| compound | space group | case | functional | remark | result | lab value |
|---|---|---|---|---|---|---|
| P63mc MgTe(11-20)/P21/m ZrS3(001) junction | - | - | r2SCAN+rVV10 | - | work of interfacial separation 0.19 J/m^2; d_min (film–substrate) 3.61 Å; interfacial dipole shift 0.16 eV | - |
| Sr2Ni2SiGe5 | Amm2 | - | BLYP | doubtful: it includes the strain energy of another functional's geometry | formation energy from the elements -0.33 eV per atom | - |
| tetragonal Ag4 Nb1 | I4/m, tetragonal | - | PET-OMat-S (machine-learned potential) | - | volume 17.8 Å³ per atom | - |
| rhombohedral In2 O6 Sn1 Zn1 | R3, rhombohedral | - | r2SCAN | - | refractive index n_⊥ for polarisation normal to c 2.107; n_c 2.055 | - |
| rhombohedral zinc(II) oxide (ZnO) | R3m, rhombohedral | - | rigid-ion Morse (force field) | - | volume 11.6 Å³ per atom | ZnO (P63mc): volume 11.80 Å³/atom (diffraction) |
| (100)-oriented orthorhombic Al1 Ga2 Sb3 surface | Cmc21, orthorhombic | d_slab = 6.5 Å | PBEsol | - | CBM depth below vacuum 4.44 eV | - |
| tetragonal Ag1 Al1 Hg2 Te4 | I-42m, tetragonal | pressure: 3 GPa | r2SCAN0 | - | theoretical energy band gap 2.00 eV | - |
| orthorhombic Co1 Ga2 La5 | Pbam, orthorhombic | - | r2SCAN | - | Ga quadrupolar coupling constant C_Q (absolute value) 9.11 MHz; highest-frequency Ga NQR line 4.90 MHz | - |
| PtRu5Al6 | Cmmm | on the lattice of PtNi5Al6 | r2SCAN | - | D(E) averaged from about 0.4 eV below to about 0.4 eV above E_F 0.479 states/eV per atom | - |
| ScPdIn2 | Cmcm | - | r2SCAN | - | maximum ρλ over the transport axes 29.0 ×10⁻¹⁶ Ω m² | - |
| hexagonal Ba1 Cd1 Ge1 | P63/mmc, hexagonal | - | r2SCAN | - | V_zz(Ge) -5.98 ×10²¹ V/m²; EFG asymmetry parameter η at the Ge site 0.00; Ge quadrupolar coupling constant C_Q (absolute value) 28.3 MHz; highest-frequency Ge NQR line 4.72 MHz | - |
| monoclinic B2 Be1 Na2 O5 | C2/c, monoclinic | nitrogen-for-oxygen substitution, Wyck. 4e, frac. coords [0, 0.43, 0.25] | r2SCAN with HSE06 band edges | - | unpaired electron count at charge +3 0.00; unpaired electron count at charge 0 1; unpaired electron count at charge -1 0.00 | - |